barium strontium oxide (BaSr2O) in Fd-3m, No. 227 by r2SCAN+rVV10 -> E_above_hull 159 meV/atom, cohesive energy E_c 3.61 eV/atom, D_calc 3.18 g/cm3
SbH3C2O4F6 in Cc, No. 9 by r2SCAN+rVV10 -> E_above_hull 72 meV/atom, cohesive energy E_c 4.33 eV/atom, D_calc 3.13 g/cm3, energy of formation including the spin-orbit interaction -1.709 eV/atom
KCd4SbP2 in R-3m, No. 166 by r2SCAN+rVV10 -> E_above_hull 4 meV/atom, cohesive energy E_c 2.29 eV/atom, D_calc 5.35 g/cm3, energy of formation including the spin-orbit interaction -0.269 eV/atom
sodium titanium chloride (Na2TiCl6) in R-3, No. 148 by r2SCAN+rVV10 -> E_above_hull 15 meV/atom, cohesive energy E_c 3.68 eV/atom, D_calc 2.38 g/cm3
lanthanum palladium fluoride (LaPdF7) in P21/c, No. 14 by r2SCAN -> E_above_hull 0.0 meV/atom, cohesive energy E_c 4.38 eV/atom, D_calc 4.52 g/cm3
strontium zirconium oxide (Sr2ZrO4) in Pbam, No. 55 by r2SCAN -> E_above_hull 30 meV/atom, cohesive energy E_c 6.34 eV/atom, D_calc 5.23 g/cm3
barium cadmium plutonium oxide (BaCdPuO5) in C2/c, No. 15 by r2SCAN -> E_above_hull 95 meV/atom, cohesive energy E_c 5.06 eV/atom, D_calc 6.75 g/cm3, energy of formation including the spin-orbit interaction -2.546 eV/atom
CoTeO3 in Pnma, No. 62 by r2SCAN+U -> E_above_hull 41 meV/atom, D_calc 6.41 g/cm3, energy of formation including the spin-orbit interaction -1.201 eV/atom
RhP3O9 in Cc by r2SCAN -> E_above_hull 18 meV/atom, cohesive energy E_c 5.16 eV/atom, D_calc 3.56 g/cm3
Cs2SeS4 in C2/m, No. 12 by r2SCAN+rVV10 -> E_above_hull 28 meV/atom, cohesive energy E_c 3.11 eV/atom, D_calc 3.71 g/cm3
C16H16BrNO3 in P-1, No. 2 by r2SCAN+rVV10 -> E_above_hull 285 meV/atom, cohesive energy E_c 4.87 eV/atom, D_calc 1.63 g/cm3
potassium thallium tin chloride (KTlSn2Cl6) in C2/c, No. 15 by r2SCAN+rVV10 -> E_above_hull 33 meV/atom, cohesive energy E_c 3.23 eV/atom, D_calc 3.96 g/cm3, energy of formation including the spin-orbit interaction -1.398 eV/atom
cerium manganese oxide (Ce4Mn4O11) in Pm, No. 6 by r2SCAN+U (remark: One compound that might be among its lowest competing phases, Ce16O27 (from the Materials Project, space group P1, with 86 atoms in its primitive cell), went uncalculated, so the energy above the hull may be too low) -> E_above_hull 93 meV/atom
Rb2NaZn2H5C4O14 in P21/c, No. 14 by r2SCAN+rVV10 -> E_above_hull 0.0 meV/atom, cohesive energy E_c 4.76 eV/atom, D_calc 3.29 g/cm3
CsEuSiS4 in P212121, No. 19 by r2SCAN+rVV10 -> E_above_hull 0.0 meV/atom, cohesive energy E_c 4.43 eV/atom, D_calc 3.82 g/cm3; vs expt.: CsEuSiS4 (orthorhombic): density = 3.856 g/cm³ (X-ray density)
yttrium americium vanadium oxide (Y3AmV4O16) in C222, No. 21 by r2SCAN -> E_above_hull 2 meV/atom, cohesive energy E_c 6.50 eV/atom, D_calc 4.95 g/cm3, energy of formation including the spin-orbit interaction -3.228 eV/atom
Na3DyCl6 in P21/c by r2SCAN+rVV10 (remark: 4f levels left out) -> E_above_hull 7 meV/atom, D_calc 3.04 g/cm3
K2Tm(CO3)(PO4) in P21/m by r2SCAN (remark: 4f levels left out) -> E_above_hull 46 meV/atom, D_calc 3.39 g/cm3
strontium bismuth niobium oxide (Sr2BiNbO6) in Pn-3, No. 201 by r2SCAN -> E_above_hull 78 meV/atom, cohesive energy E_c 5.59 eV/atom, D_calc 6.38 g/cm3, energy of formation including the spin-orbit interaction -2.604 eV/atom
Ag4MgO6 in R-3m by r2SCAN -> E_above_hull 88 meV/atom, cohesive energy E_c 3.32 eV/atom, D_calc 5.22 g/cm3
Cr3B7O13I in F-43c by r2SCAN+U -> E_above_hull 0.0 meV/atom, D_calc 4.15 g/cm3, energy of formation including the spin-orbit interaction -2.429 eV/atom; vs expt.: density = 4.13 g/cm³ (cubic boracite, from X-ray cell, X-ray diffraction)
Na2LiNiF6 in I4/mmm by r2SCAN+U -> E_above_hull 43 meV/atom, D_calc 3.43 g/cm3
NpOAt in P4/nmm by r2SCAN+rVV10 -> E_above_hull 0.0 meV/atom, D_calc 9.81 g/cm3, energy of formation including the spin-orbit interaction -2.423 eV/atom
RaSrSiS4 in P21/m, No. 11 by r2SCAN+rVV10 -> E_above_hull 0.0 meV/atom, cohesive energy E_c 4.83 eV/atom, D_calc 4.27 g/cm3, energy of formation including the spin-orbit interaction -1.866 eV/atom